Calculated properties

BaAuGa2Ge in P4mm
functional: r2SCAN
DOS at the Fermi level (SOC included): 0.37 per eV per atom

Ga5N2Sb3 in Imm2
functional: PET-OMAD-S (machine-learned potential)
formation energy from the elements: -0.1 eV atom⁻¹

NdBi2O4Br in P4/mmm, N_O center, in the growth that favours it most
functional: r²SCAN with HSE06 band edges
formation energy at the VBM for charge state +2: 0.91 eV
formation energy at the VBM for charge state 0: 3.40 eV
formation energy at the VBM for charge state -1: 4.81 eV

Bi2InS4F in C2/m
functional: r²SCAN shifted to the HSE06 gap
calculated onset energy in excess of the band gap E_g: 0.16 eV
photon energy hν at the 10 per micron onset of direct absorption: 3.25 eV
optical absorption coefficient for vertical transitions at a wavelength of 589 nm: 0.00 per μm
photovoltaic efficiency limit of a 0.5 μm film from direct optical transitions: 7.9 %

YIr2 on Ge(110)
functional: r²SCAN with HSE06 band edges
remark: this method failed its lab check
n-type barrier height: 0.42 eV
p-type barrier height: 0.23 eV

CuZnGa3 in P-1
functional: r2SCAN
Re ε_r at 633 nm wavelength: 11
imaginary dielectric function ε_2(633 nm): 15

CuSeO3 in P-1
functional: r²SCAN+U
net spin moment: 0.0 μB per atom
observed: CuSeO3 (Pnma): saturation moment per atom 0.16 μB (powder, SQUID magnetometry in 1 T)

defect chalcopyrite ZnGa2Te4, Mg_Ga center, site 2c at 0 0.5 0.25, in the growth that favours it most
functional: r²SCAN+rVV10 with HSE06 band edges
midgap formation energy: 0.23 eV

TaP(001)/CaMoO4(001) stack
functional: r²SCAN+rVV10
shortest interatomic distance across the interface: 1.95 Å
interfacial dipole shift: 0.55 eV

LiSrGaN2 in C2/m
functional: r2SCAN
mean atomic volume: 13 Å³/atom
observed: volume 13.00 Å³/atom (diffraction)

BaPtAu3 in P63/mmc
functional: r2SCAN
formation energy from the elements: -0.5 eV atom⁻¹

Tm2GeO5 in Pnma
functional: r2SCAN
shear elastic modulus: 86 GPa
elastic modulus (E): 220 GPa

PaSbO5 in C2/c
functional: HSE06
calculated smallest valence-to-conduction band separation at the same k-point: 4.79 eV
calculated SOC-corrected band gap: 4.58 eV
calculated density: 7.34 g/cm^3
energy relative to competing phases: -98 meV atom⁻¹

Cs2LiNpCl6 in Fm-3m
functional: r²SCAN+U
opposite-spin valence band edge below the VBM: 2.24 eV
width of the fully spin-polarized energy window above the CBM: 0.78 eV

K2TeCl4 in I4/mmm
functional: PBEsol
mean atomic volume: 31 Å³/atom

ZnGa2SnN4 in Pmm2, vanadium at the Sn position, 1 in 4
functional: PBEsol
net spin magnetization integrated over the cell: 0.969 Bohr magnetons
largest on-site spin moment: 0.728 Bohr magnetons